Calculated properties

hybrid DFT (HSE06) predicts that CdZn2Sb3 (Pbca, orthorhombic) has a calculated Eg (direct) of 0.88 eV.
DFT (LDA) gives Ag2GeSn (P4/mmm, tetragonal) a V/N of 18.6 Å³ per atom.
r²SCAN+rVV10 predicts that C16H12N8S2 (P-1, triclinic) has a calculated energy band gap of 2.10 eV.
DFT (r2SCAN) gives Y6Mg5Sb (Cmmm, orthorhombic) a V/N of 27.1 Å³ per atom.
r²SCAN with HSE06 band edges gives B_O in tetragonal perovskite BaTiO3 (Wyckoff position 2c at (0.5, 0, 0.52), growth conditions giving the defect its lowest formation energy) (remark: further charges may be stable; By its imaginary polar vibration the perfect crystal would distort at 0 K, and these numbers are for the undistorted form) a defect formation energy at the valence band maximum (q = +3) of -4.88 eV.
DFT (r2SCAN) gives EuReH9 (Cmcm) an occupation n_5d per Eu atom of 1.2, a barycentre of the filled part of the Eu 5d band referenced to the valence band edge Ev of -5.55 eV, an occupation n_4f per Eu atom of 7.0, a barycentre of the filled part of the Eu 4f band referenced to the valence band edge Ev of -0.15 eV, an occupation n_5d per Re atom of 6.0 and a barycentre of the filled part of the Re 5d band referenced to the valence band edge Ev of -5.24 eV.
DFT (LDA) predicts that Rb2ZrClI2Br3 (Fmm2, orthorhombic) (remark: doubtful: the cell and its end members may not have kept one structure) has an enthalpy of mixing ΔH_mix from the I4mm end members Rb2ZrClBr5 and Rb2ZrClI5 of 3.788 meV per atom.
HSE06+BSE gives RbZn2Cl5 (C2, monoclinic) a binding energy Eb of the lowest-energy direct exciton of 1.112 eV, a lowest dipole-allowed exciton energy of 4.555 eV and an index of refraction n at a wavelength of 589 nm accounting for electron-hole attraction of 1.795.
DFT (r2SCAN) predicts that MgRuIrSb (F-43m) has a compression modulus of 187 GPa.
r²SCAN+rVV10 gives Ti2SeS2 (P-1, triclinic) a D_calc of 4.38 g/cc, an E_hull (compound itself excluded from the hull) of -5 meV per atom, a cohesive energy (E_coh) of 5.32 eV/atom and a Fermi-level density of states of 0.49 per eV per atom.
r²SCAN+rVV10 shifted to the HSE06 gap gives Nb3SeBr4Cl3 (P3m1, trigonal) a long-wavelength index of refraction of 2.58, a high-frequency dielectric constant ε∞ of 6.68, a real part of the complex refractive index at 589 nm of 2.45, a zero-frequency electronic birefringence Δn(0) of 0.388, a birefringence Δn at 589 nm of 0.181 and a direct optical absorption onset E_onset at 1 μm⁻¹ of 1.65 eV.
DFT (r2SCAN) predicts that TiNb3Ir4 (P4/mmm, tetragonal) has a compression modulus of 268 GPa.
r²SCAN+rVV10 gives EuThTe6 (Amm2, orthorhombic) a magnetic moment at the Eu site of 6.69 μB.
DFT (r2SCAN) predicts that Y2Ru3Si5 (Ibam) has an unscreened plasma frequency of 1.60 eV, a √⟨v_F²⟩ of 3.41 ×10⁵ m/s, a resistivity–mean free path product (ρλ) of 70.0 ×10⁻¹⁶ Ω m², a lowest plasma frequency ωp of 1.06 eV, a maximum Drude plasma frequency of 2.10 eV and a resistivity–mean free path product along the best axis of 45.1 ×10⁻¹⁶ Ω m².
DFT (r2SCAN) gives La2WCrC3 (Cm, monoclinic) a compression modulus of 116 GPa.
DFT (r2SCAN) gives CrRu4Ga2Al (I41/amd, tetragonal) a compression modulus of 212 GPa.
r²SCAN+rVV10 predicts that Rb2PbHfTe4 (P2/m, monoclinic) has a ΔEf of -0.99 eV/atom.
DFT (r2SCAN) gives ReB2-type RuB2 a V/N of 8.9 Å³ per atom. In experiments on RuB2 (Pmmn), the volume is 8.97 Å³/atom (diffraction).
DFT (PBEsol) gives Ti4CoAu3 (P4/mmm) (remark: doubtful) a net magnetic moment μ of 0.08 μB/atom.
DFT (r2SCAN) gives Ni12AgSb3 (P4/mmm, tetragonal) an unscreened plasma frequency of 2.26 eV, a √⟨v_F²⟩ of 2.27 ×10⁵ m/s, a resistivity–mean free path product (ρλ) of 25.4 ×10⁻¹⁶ Ω m², a lowest plasma frequency ωp of 1.76 eV, a maximum Drude plasma frequency of 2.47 eV and a resistivity–mean free path product along the best axis of 20.4 ×10⁻¹⁶ Ω m².
HSE06 with spin–orbit coupling gives an Al0.25Ga0.75Sb/In0.0625Al0.9375Sb heterostructure grown on InP0.4375Sb0.5625(001) a conduction band offset of the second layer with respect to the first layer of 0.441 eV, a valence band offset of the first layer with respect to the second layer of 0.364 eV, a calculated band gap Eg of the first layer of 0.603 eV and a calculated band gap Eg of the second layer of 1.408 eV.
DFT (r2SCAN) predicts that LaCoN3 (C2/m, monoclinic) has a calculated energy band gap of 0.68 eV.
PBEsol+SOC gives FeCo2In4 (I4/mmm, tetragonal) (remark: doubtful) a net magnetic moment μ of 0.02 μB/atom.
HSE06 with spin–orbit coupling gives holes in Mg4Te3S (Pmn21) a thermoelectric power at 600 K and a carrier density of 1e+18 cm⁻³ of 685 μV K⁻¹, a thermoelectric power at 600 K and a carrier density of 1e+19 cm⁻³ of 487 μV K⁻¹, a thermoelectric power at 600 K and a carrier density of 1e+20 cm⁻³ of 293 μV K⁻¹ and a thermoelectric power at 600 K and a carrier density of 1e+21 cm⁻³ of 119 μV K⁻¹.
DFT (LDA) predicts that SrSnSO6 (P312, trigonal) has a direction-averaged hole mass mh (harmonic mean) of 4.263 m_e.
HSE06 with spin–orbit coupling predicts that CaBi4S7 (Cm) has a Seebeck coefficient α (undoped, direction of maximum σ, T = 600 K) of -583 μV K⁻¹, a Seebeck coefficient α (undoped, direction of maximum σ, T = 900 K) of -452 μV K⁻¹, a Seebeck coefficient S of the undoped material at 600 K along the axis of second-highest conductivity of -330 μV K⁻¹, a Seebeck coefficient S of the undoped material at 900 K along the axis of second-highest conductivity of -275 μV K⁻¹, a thermopower S at 600 K (undoped, direction of third-highest electrical conductivity) of 657 μV K⁻¹ and a thermopower S at 900 K (undoped, direction of third-highest electrical conductivity) of 464 μV K⁻¹.
r²SCAN+SOC predicts that In2B2AsP3 (Pm) has a ΔEf of -0.04 eV/atom.
DFT (r2SCAN) gives Sc6CoRu (I4/mmm, tetragonal) an avg. spin mag. moment per Co (own + induced) of 3.24 μB.
DFT (LDA) predicts that Zr2BTe (R-3m, rhombohedral) has a mean density of states in a window of roughly ±0.2 eV centred on EF of 0.456 states/eV per atom and a ⟨vF⟩ of 4.812 10⁵ m/s.
DFT (r2SCAN) gives the Sr2Cu3O4Cl2(103) surface (I4/mmm, tetragonal) (outermost layer Cu, subsurface O2Cl) an E_vac − EF of 3.57 eV.
DFT (PBEsol) gives BaSrCuGa (R3m, rhombohedral) a ΔEf of -0.23 eV/atom.
hybrid DFT (HSE06) gives CuMgPt2O6 (Cmmm, orthorhombic) a calculated energy band gap of 2.30 eV.